Within r²SCAN+U, MnCr2MoO8 (Cmmm, orthorhombic) is found to have a V_zz(Mn) of -2.81 ×10²¹ V/m², a (V_xx − V_yy)/V_zz at the Mn site of 0.67, a magnitude of e²qQ/h at the Mn site of 22.4 MHz, a maximum manganese nuclear quadrupole resonance (NQR) frequency of 6.27 MHz, a V_zz(Cr) of -3.06 ×10²¹ V/m² and a (V_xx − V_yy)/V_zz at the Cr site of 0.52.
Within r2SCAN, Cr3Pt5 (Cmmm) is found to have a bandgap calculated with spin–orbit coupling (SOC) of 0.00 eV.
Within r²SCAN+SOC, Zn2FeRh3O8 (R-3m, rhombohedral) is found to have a Rh orbital moment for magnetization along [110] of 0.011 Bohr magnetons.
Within r2SCAN, Zn2GaAl2 (C2/m, monoclinic) (remark: elastically unstable) is found to have an elastic tensor component C11 of 120 GPa, an elastic tensor component C12 of 66.0 GPa, an elastic tensor component C13 of 61.7 GPa, an elastic tensor component C22 of 103 GPa, an elastic tensor component C23 of 51.7 GPa and an elastic tensor component C33 of 102 GPa.
Within r2SCAN, MgHf2ZrIr4 (R-3m, rhombohedral) is found to have an average interband contribution to Im(ε) in the 800–2500 nm range of 23.
SrYAlSe4 (P2_1/m, monoclinic) was studied in r²SCAN+rVV10, where its V_zz(Al) equals 0.70 ×10²¹ V/m², its (V_xx − V_yy)/V_zz at the Al site equals 0.66, its magnitude of e²qQ/h at the Al site equals 2.49 MHz and its maximum aluminum nuclear quadrupole resonance (NQR) frequency equals 0.698 MHz.
Ti2ReSi6 (C222) was studied in r2SCAN, where its atomic volume equals 13 A^3/atom.
Within HSE06+SOC, electrons in ordered Ba0.5Sr0.5Te (R-3m, rhombohedral) is found to have a S (600 K, doping 1e+18 cm⁻³) of -572 uV/K, a S (600 K, doping 1e+19 cm⁻³) of -375 uV/K, a S (600 K, doping 1e+20 cm⁻³) of -187 uV/K and a S (600 K, doping 1e+21 cm⁻³) of -58 uV/K.
Within r2SCAN, YMgFe2 (P63/mmc) is found to have a maximum magnetic moment on an individual atom of 2.77 Bohr magnetons, a μ_0M_s of 0.00 T, an abs(P(E_F)) of 0.00 % and an energy of the lowest non-ferromagnetic order relative to the ferromagnetic state of -9 meV per magnetic atom.
Ni2In-type MnPtGa was studied in r2SCAN, where its μ_0M_s equals 1.05 T and its spin polarization ratio at the Fermi level equals 2 %. As measured, MnPtGa (P63/mmc) has a saturation moment per atom of 1.05 μB (Ni2In type, powder, magnetometry).
Within r²SCAN shifted to the HSE06 gap, orthorhombic perovskite TbRhO3 is found to have a refractive index along the a axis at 589 nm of 2.90, a refractive index along the b axis at 589 nm of 2.70 and a refractive index n_c at 589 nm of 2.79.
Within SevenNet-l3i5 (machine-learned potential), InAl2N3 (P3m1, trigonal) (remark: without LO-TO splitting) is found to have a top zone-centre optical mode of 801 1/cm.
Si replacing Al in Pd3Al (P4/mbm, tetragonal) (sublattice concentration 1/8) was studied in PBEsol, where its substitution energy equals 0.2 eV.
Within r²SCAN+rVV10, C10H18O4 (P-1, triclinic) is found to have a ΔE_f of -0.4 eV atom⁻¹.
NaBiCu2F8 (I422, tetragonal) was studied in r²SCAN+U, where its V_zz(F) equals 8.35 ×10²¹ V/m² and its (V_xx − V_yy)/V_zz at the F site equals 0.53.
The (001) surface of MgCdSn2P4 (I-4) (ending in half a plane of P over CdSn and, on the other side, ending in half a plane of P over MgSn) was studied in r²SCAN+rVV10, where its average surface energy equals 0.92 J/m², its offset of occupied surface levels above the VB edge equals 0.47 eV, its onset of empty surface states below the bulk CB edge equals 0.29 eV and its mean tensile surface stress averaged over in-plane directions equals 1.1 N/m.
zinc-blende CuCl (F-43m) was studied in HSE06+D3, where its isotropic shear modulus equals 9.28 GPa, its effective isotropic Young modulus Y equals 26.4 GPa, its Poisson coefficient ν in the isotropic approximation equals 0.420, its elastic stiffness c11 equals 61.3 GPa, its elastic stiffness c12 equals 51.5 GPa and its elastic stiffness c13 equals 51.5 GPa. Experimentally, it has a shear modulus of 8.9 GPa, a Young's modulus of 24.8 GPa, a Poisson's ratio of 0.396 (zincblende, Hill average from single-crystal stiffnesses, ultrasonic pulse), a C11 of 45.4 GPa (sphalerite) and a C12 of 36.3 GPa (sphalerite).
Ta4Al3 (P6/mmm, hexagonal) was studied in r2SCAN, where its CIELAB a* − b* equals 2.5.
Within r2SCAN, TmB2C2 (P4/mbm) is found to have a wavelength at the reflectance minimum of 440 nm and a dip reflectance of 21 %.
Within HSE06, Sm replacing Mg in Mg3WO6 (R-3, rhombohedral) (remark: further charges may be stable; 4f levels left out) is found to have a (+/0) thermodynamic transition level above the valence band edge of 3.94 eV and a (+/0) thermodynamic transition level below the conduction band edge of 0.86 eV.
Within r2SCAN, Y2Zr4Al3N3 (C2/c, monoclinic) is found to have a density of electronic states at ε_F of 0.37 per eV per atom.
Within LDA, Mg2Zn2SiGeO8 (Cm, monoclinic) (remark: doubtful: it includes the strain energy of another functional's geometry) is found to have a ΔE_f of -2.3 eV atom⁻¹.
CrPu(BO3)2 (R-3, rhombohedral) was studied in r²SCAN+U, where its energy above the convex hull equals 10 meV atom⁻¹, its density equals 6.38 g/cm^3 and its formation energy with SOC equals -2.863 eV atom⁻¹.
Within r2SCAN, Pd2As (Cmc21) is found to have a magnetic moment per atom of 0.0 μ_B/atom.